Simulation summary

an optimally tuned hybrid (PBE-based) run on orthorhombic AgLuSrTe3 (Cmcm) finished: tuned percentage of short-range HF exchange = 35.6 %, spread of the Wannier function used for tuning = 3.07 Å²
r2SCAN+U run on monoclinic V2Al2O7 (C2/c) finished: hole effective mass at 20° from the a axis = 2.5 mₑ, hole effective mass at 20° from the c* axis = 5.8 mₑ, hole mass along the b-axis = 6.7 mₑ
r2SCAN+U on a learned potential's paths run on monoclinic WFeSr2O6 (P21/c), O vacancy (V_O) diffusion, ion charge: -2, path: the easiest that leads in all three directions finished: energy barrier for 3D migration = 1.15 eV
DFT (r2SCAN) run on YMgRh2 (Fm-3m) finished: G = 50.6 GPa, E = 133 GPa, Poisson's ratio = 0.31, mass density = 7.62 g/cm^3, bulk modulus B = 119 GPa, universal anisotropy index A^U = 0.00
DFT (r2SCAN) run on rhombohedral Al2In3P4Sb (R3m) finished: ΔH_f = -0.38 eV atom⁻¹
DFT (r2SCAN) run on orthorhombic Fe2Ba2N3 (Cmce) finished: Ba-5d N(E_F) per eV per Ba atom = 0.18, Fe-3d N(E_F) per eV per Fe atom = 0.46, N-2p N(E_F) per eV per N atom = 0.26
Boltzmann equation in the hybrid HSE06, with O's mass set to 4 run on delafossite GaCuO2 (R-3m), temperature: 300, mass of: O, mass: 4.0 finished: direction-averaged lattice thermal conductivity κ_lat at 300 K from the HSE06 phonon BTE with one element's atomic mass altered = 48.98 W m-1 K-1, largest eigenvalue of the κ_l tensor at 300 K (Peierls–Boltzmann equation, HSE06, mass of one species rescaled) = 73.47 W m-1 K-1, smallest principal value of the HSE06 BTE lattice thermal conductivity tensor at 300 K with the mass of one element artificially altered = 36.74 W m-1 K-1, κ_L,max/κ_L,min at 300 K (HSE06 phonon BTE, mass of one element altered) = 2.00, average κ_L without isotope scattering at 300 K (HSE06 BTE, one element's mass modified) = 51.45 W m-1 K-1, HSE06-BTE average phonon linewidth normalized by frequency at 300 K with mass substitution on one element = 1.02 %
HLE17 run on triclinic C18H10Cl2O2S2 (P-1) finished: calculated E_g^dir = 1.518 eV; vs experiment: optical gap = 2.08 eV (295 K, optical spectroscopy)